With r2SCAN meta-GGA, we obtain for trigonal ordered Mg$_{0.25}$Cd$_{0.75}$S in P3m1, trigonal (uniaxially strained by -1.5% along [0001]) an average volume per atom of 24.6 Å³/atom.
Calculations on wurtzite Si$_{0.5}$Ge$_{0.5}$ in P6$_3$mc, hexagonal (+2.4% equibiaxial strain in (0001)) with GFN1-xTB (tight binding) yield an average volume per atom of 24.0 Å³/atom.
Calculations on trigonal Ni-Cu-Pb compound NiCuPb$_2$ in P-3m1, trigonal with r2SCAN meta-GGA yield an average volume per atom of 19.6 Å³/atom.
Calculations on rhombohedral Sr-Au-Zn-Ga compound SrAuZnGa in R3m, rhombohedral with MACE-MPA-0 (machine-learned potential) yield an average volume per atom of 24.4 Å³/atom.
Calculations on CsInP2S7 in C2 with HSE06 hybrid DFT yield an average volume per atom of 28.6 Å³/atom.
Calculations on triclinic zinc phosphide ZnP in P-1, triclinic with PET-OMat-S (machine-learned potential) yield an average volume per atom of 18.8 Å³/atom.
With r2SCAN+rVV10, we obtain for Hf2Te3 in P-1 an average volume per atom of 27.5 Å³/atom.
With r2SCAN meta-GGA, we obtain for monoclinic barium strontium ruthenium oxide BaSr$_2$RuO$_6$ in P2$_1$/c, monoclinic an average volume per atom of 15.5 Å³/atom.
With r2SCAN+rVV10+SOC, we obtain for trigonal Mg$_2$Hg$_4$STe$_5$ in P3m1, trigonal an average volume per atom of 32.3 Å³/atom.
With r2SCAN meta-GGA, we obtain for rhombohedral bismuth plutonium oxide Bi$_6$PuO$_{12}$ in R-3, rhombohedral an average volume per atom of 16.1 Å³/atom.
With HSE06 hybrid DFT, we obtain for VW2S4 in C2/m an average volume per atom of 16.6 Å³/atom.
Calculations on cubic barium zirconium palladium oxide Ba$_2$ZrPdO$_6$ in Fm-3m, cubic with DFT (PBEsol) yield an average volume per atom of 13.5 Å³/atom.
With r2SCAN+rVV10, we obtain for tetragonal AuAs$_2$P in I-42d, tetragonal an average volume per atom of 22.3 Å³/atom.
With r2SCAN meta-GGA, we obtain for triclinic titanium molybdenum nitride Ti$_3$MoN$_5$ in P-1, triclinic an average volume per atom of 9.8 Å³/atom.
Calculations on monoclinic Cd$_3$Sc$_3$Bi$_3$SeS$_2$ in Cm, monoclinic with DFT-LDA yield an average volume per atom of 30.0 Å³/atom.
Calculations on trigonal titanium niobium aluminum nitride Ti$_3$NbAl$_2$N$_2$ in P3m1, trigonal with MS1 yield an average volume per atom of 13.4 Å³/atom.
Calculations on trigonal germanium diselenide in P-3m1, trigonal with HSE06 hybrid DFT (remark: doubtful: it relaxed to a cell whose proportions differ from the given one's by over 8%) yield an average volume per atom of 25.6 Å³/atom.
With r2SCAN meta-GGA, we obtain for tetragonal rubidium sodium copper fluoride Rb$_4$NaCu$_3$F$_{12}$ in I4/mmm, tetragonal an average volume per atom of 14.1 Å³/atom.
With r2SCAN meta-GGA, we obtain for PbZn3S2Te2 in R3m an average volume per atom of 26.8 Å³/atom.
With r2SCAN+U, we obtain for Sr2TmWO6 in C2/m an average volume per atom of 13.7 Å³/atom.
Calculations on Rb2K2MgBi2 in R-3m with MACE-MPA-0 (machine-learned potential) yield an average volume per atom of 50.6 Å³/atom.
Calculations on Ca3MgTe4 in Pm-3m with r2SCAN+rVV10 yield an average volume per atom of 30.7 Å³/atom.
Calculations on monoclinic molybdenum disulphide in C2/m, monoclinic with r2SCAN+rVV10 yield an average volume per atom of 18.1 Å³/atom. When MoS2 (R3m) is measured, the volume is 17.68 Å³/atom (diffraction).
With r2SCAN meta-GGA, we obtain for hexagonal Ti-Ta compound Ti$_5$Ta in P-62m, hexagonal an average volume per atom of 17.5 Å³/atom.